With r²SCAN+U, we obtain for monoclinic Mn5V4O12 [No. 15] a distance to the convex hull of 10 meV per atom and a mass per unit volume of 4.76 g/cm3.
With DFT (r2SCAN), we obtain for cubic La4Rh12B3As [No. 229] a CIELAB lightness of 76, a redness (a*) of 2, a yellowness (b*) of 4 and a CIELAB chroma of 4.
With DFT (r2SCAN), we obtain for trigonal BaGeIrO6 [No. 149] (temperature: 300 K) a phonon thermal conductivity along the a axis of 6.6 W/m-K, a LTC along the b-axis of 6.6 W/m-K and a LTC along the c-axis of 3.5 W/m-K.
Calculations on LaSbI6 [P1] with hybrid DFT (HSE06) yield a calculated lowest direct bandgap of 2.96 eV and a calculated E_g (with SOC) of 2.53 eV.
Calculations on the (100) cubic BaSnO3 surface [No. 221] (BaO-terminated, with SnO2 beneath and, on the other side, SnO2-terminated, with BaO beneath) with DFT (r2SCAN) yield a γ_avg of 1.21 J/m^2, an occupied surface-state energy referenced to the valence band top of 0.31 eV, a depth of empty surface states below the conduction band minimum of 0.70 eV and a mean direction-averaged surface stress (tensile positive) of 2.2 N/m.
Calculations on Ba5Pb4SbO15 [C2/m] with DFT (r2SCAN) yield a formation enthalpy of -2.03 eV/atom.
Calculations on MgCdSi2P4 [I-4] with DFT (r2SCAN) yield a one-dimensional rms displacement of Mg atoms at 298 K of 0.106 angstrom, a one-dimensional rms displacement of Cd atoms at 298 K of 0.108 angstrom, a one-dimensional rms displacement of Si atoms at 298 K of 0.082 angstrom and a one-dimensional rms displacement of P atoms at 298 K of 0.087 angstrom.
Calculations on rhombohedral Ga5P3Sb2 [No. 160] (under uniaxial strain of +1.6% in the [11-20] direction, other dimensions fixed) with DFT (PBEsol) yield a strain energy of 2.196 meV per atom and a uniaxial normal stress (compression negative) of 1.855 GPa.
Calculations on orthorhombic NbO(AsO4) [No. 62] with DFT (r2SCAN) yield a bulk modulus B of 50 GPa.
Calculations on tetragonal EuFeCoP2 [No. 119] with DFT (r2SCAN) yield a mean atomic volume of 15.4 Å^3/atom.
With DFT (r2SCAN), we obtain for cubic Sc3GeN [No. 221] a bulk modulus B of 123 GPa.
Calculations on orthorhombic Ba3AlS4Cl [No. 62] with DFT (r2SCAN) yield a mass per unit volume of 3.99 g/cm3, an energy above the lowest-energy combination of other phases of -38 meV per atom and an atomisation energy per atom of 4.84 eV/atom.
With HSE06 with spin–orbit coupling, we obtain for negative charge carriers (e⁻) in orthorhombic BaMg5Si3 [No. 63] a maximum PF/τ at 300 K of 9.3 ×10¹⁰ W/(m K² s), a maximum PF/τ at 600 K of 26 ×10¹⁰ W/(m K² s) and a maximum PF/τ at 900 K of 42 ×10¹⁰ W/(m K² s).
With hybrid DFT (HSE06), we obtain for triclinic BaPbLa2Ga2O8 [No. 2] a calculated lowest direct bandgap of 4.76 eV and a calculated E_g (with SOC) of 4.46 eV.
Calculations on rhombohedral Ba3Lu4O9 [No. 155] with DFT (r2SCAN) yield a formation enthalpy of -3.48 eV/atom.
Calculations on AgZn2AlS4 [I-42m] with DFT (r2SCAN) yield a size of the S NMR quadrupolar coupling C_Q of 7.38 MHz and a frequency of the uppermost S NQR line of 3.69 MHz.
With optB88-vdW, we obtain for MgO [Fm-3m] a mean atomic volume of 9.7 Å^3/atom. Experimentally, it has a volume of 9.35 Å³/atom (300 K, diffraction).
With HSE06 with spin–orbit coupling, we obtain for monoclinic PtGeSeS2 [No. 12] an undoped conductivity σ divided by scattering time τ at 900 K of 9.2e-05 ×10¹⁸ per Ω m s.
Calculations on Va_S in orthorhombic InAsS3 [No. 36] (site at 0 0.08 0.34, multiplicity 4, Wyckoff letter a) with r²SCAN+rVV10 with HSE06 band edges (remark: further charges may be stable) yield a (+2/0) CTL above the VBM of 1.00 eV, a (+2/0) CTL below the CBM of 0.50 eV, a (0/-2) CTL above the VBM of 1.09 eV and a (0/-2) CTL below the CBM of 0.41 eV.
Calculations on orthorhombic Ti2AgB2 [No. 65] with hybrid DFT (HSE06) yield a lowest zone-center optical phonon frequency (negative if imaginary) of 145.7 1/cm.
Calculations on Mg3AgGa2Al3 [P-62m] with hybrid DFT (HSE06) yield a formation enthalpy of -0.13 eV/atom.
Calculations on I_Cl (site 1 of 2) in monoclinic Cs4AuHCl2 [No. 10] (substituted fraction x = 1/8) with MS-PBEl (remark: doubtful: it includes the strain energy of another functional's geometry) yield a substitution energy E_sub of 0.71 eV.
With DFT (r2SCAN), we obtain for hexagonal ErCuPb [No. 186] a formation enthalpy of -0.49 eV/atom.
Calculations on monoclinic La4PdGa [No. 15] with DFT (r2SCAN) yield an elastic modulus c46 of 0.7 GPa.